Simulation summary

With optB86b-vdW, we obtain for NbHSeS (P6_3mc) a theoretical band gap of 1.41 eV.
With r2SCAN meta-GGA, we obtain for CuBeAs (P4/nmm) a net moment of 0.00 μB/atom.
Calculations on LiSb(BO3)2 (P-31c) with r2SCAN meta-GGA yield an energy of formation of -2.20 eV/atom.
Calculations on iron chromium sulfide (FeCr2S4) (P-3m1) with r2SCAN meta-GGA yield a largest atomic moment of 3.27 μB, a magnetisation of 0.19 T and a size of the spin polarisation at Fermi level of 100 %. Experiment gives FeCr2S4 (Fd-3m) an ordered moment of 3.69 μB (for Fe, 4 K, neutron powder diffraction). Experiment gives FeCr2S4 (normal spinel, Fd-3m) a saturation moment per atom of 0.2686 μB (single crystal, 4.2 K, SQUID magnetometry).
Calculations on K6SbCl3 (Pmn2_1) with HSE06 hybrid DFT yield a theoretical least direct gap of 1.17 eV.
With r2SCAN meta-GGA, we obtain for K3Lu(BO3)2 (Pnma) a theoretical least direct gap of 4.17 eV.
Calculations on MAX-phase Ti2AlN (-2.4% biaxial strain parallel to (0001)) with DFT (PBEsol) yield a strain normal to the (0001) plane of 1.487 %.
With r2SCAN meta-GGA, we obtain for Ru2Ir (P-3m1) a volume of 13.8 Å³/atom.
Calculations on alpha-molybdenum digermanide with r2SCAN meta-GGA yield a net moment of 0.00 μB/atom.
Calculations on CuTaO3 (R-3c) with r2SCAN meta-GGA yield an energy of formation of -2.23 eV/atom.
Calculations on HfGaAlSi (I-4m2) with r2SCAN meta-GGA yield an energy of formation of -0.30 eV/atom.
With r2SCAN+U, we obtain for Ca4FeO5 (Cm) an energy of formation of -2.88 eV/atom.
Calculations on delafossite copper aluminum oxide (R-3m) with DFT (PBEsol) (remark: without LO-TO splitting) yield a top optical phonon of 756 cm-1. In the lab, CuAlO2 (R-3m) shows a highest zone-centre phonon of 773 cm⁻¹ (delafossite 3R, powder, 300 K, Raman spectroscopy).
Calculations on CuAu-ordered GaAlN2 (P-4m2) (+0.8% biaxial strain in the (001) plane) with DFT (PBEsol) yield a hole mass (harmonic mean over directions) of 0.512 m_e, a shear modulus (Hill average) of 111.0 GPa, a Young's modulus (Hill average) of 278.5 GPa, an elastic constant C11 of 373.4 GPa and an elastic constant C12 of 49.88 GPa.
With r2SCAN+rVV10, we obtain for manganese telluride (MnTe) (P-3m1) a largest atomic moment of 4.26 μB, a magnetisation of 0.00 T and a lead of parallel spins over the best other order of -244 meV per magnetic atom. When MnTe (NiAs type, P63/mmc) is measured, the ordered moment is 5 μB (for Mn).
Calculations on TiAgCuW (P4mm) with r2SCAN meta-GGA (remark: doubtful) yield a net moment of 0.18 μB/atom.
Calculations on Cu3ScS3 (R-3) with HSE06 hybrid DFT yield a theoretical band gap of 2.10 eV. In the lab, Cu3ScS3 (trigonal, P-3) shows a band gap of 1.86 eV (thermal gap from conductivity).
Calculations on KIr2Si2 (I4/mmm) with r2SCAN meta-GGA yield an energy of formation of -0.56 eV/atom.
Calculations on LaThI (P6_3mc) with r2SCAN+rVV10 yield a shear modulus of 22 GPa and a Young's modulus of 57 GPa.
With TPSS, we obtain for Sn2GeSeTe2 (P3m1) a hole mass (harmonic mean over directions) of 0.298 m_e.
Calculations on the (010) face of Si2COS (Cc) (12.3 Å slab) with DFT (PBEsol) yield a surface electron affinity of 4.11 eV.
Calculations on B2 TiRu (Pm-3m) (+1% biaxial strain parallel to (110)) with DFT (PBEsol) yield a lowest optical phonon at the zone centre (negative if imaginary) of 218.6 cm⁻¹, an electron-phonon coupling constant λ of 0.141 and an electrons' mean free path at 300 K of 33.23 nm.
Calculations on MgHf4OsRh4 (R-3m) with DFT (PBE) yield a net moment of 0.00 μB/atom.
Calculations on K2PtTe (Cmcm) with r2SCAN+rVV10 with independent particles and r2SCAN+rVV10's gap, where absorption reaches 1 per μm yield a photon energy at which absorption reaches 1 per μm of 0.40 eV.
With PET-OMAD-S (machine-learned potential), we obtain for epsilon-cobalt monosilicide (P = 3 GPa) a shear modulus (Hill average) of 125.1 GPa, a Young's modulus (Hill average) of 319.6 GPa, an elastic constant C11 of 402.8 GPa, an elastic constant C12 of 158.1 GPa, an elastic constant C44 of 126.9 GPa and a Poisson's ratio (Hill average) of 0.278. In experiments on CoSi (P213) at ambient pressure, the C11 is 345.3 GPa (single crystal, 300 K), the C12 is 133.2 GPa (single crystal, 6.5 K, sound velocities) and the C44 is 118.5 GPa (single crystal, 6.5 K, sound velocities).
With DFT (PBE), we obtain for Be2(SO4)F2 (I-42d) an energy of formation of -2.29 eV/atom.
Calculations on CaZn2N2 (Ibca) with r2SCAN meta-GGA yield a volume of 13.8 Å³/atom.
Calculations on RbMn2AsPo (I4mm) (double counting: following, kelvin: 600) with PBEsol+DMFT at 600 K, paramagnetic yield a paramagnet's gap by DMFT of 1.0 eV, a paramagnet's largest lasting local moment along one axis by DMFT of 4.7 μB and a largest instantaneous local moment along one axis by DMFT of 4.73 μB.
Calculations on MgZn2S2Te (P3m1) with DFT (PBEsol) yield a bulk modulus of 59 GPa.
Calculations on Mg4PbGe (P4/mmm) with PET-OMAD-S (machine-learned potential) yield a bulk modulus of 42 GPa.
Calculations on Mg3TeS2 (Cc) with r2SCAN+rVV10 yield a density of 2.85 g/cm³ and a cohesive energy of 3.76 eV/atom.
Calculations on HfCu2Si2 (I4/mmm) (wavelength: 633, thickness: 10) with DFT (PBEsol) yield a yellowness b* of 3, a chroma C* of 3, a share of sunlight that a flat surface absorbs of 42 %, a transmittance of daylight through a film 10 nm thick of 20 %, a width of the hyperbolic range of photon energy of 0.00 eV and a contrast of the reflectance between polarisations at 633 nm of 2 points.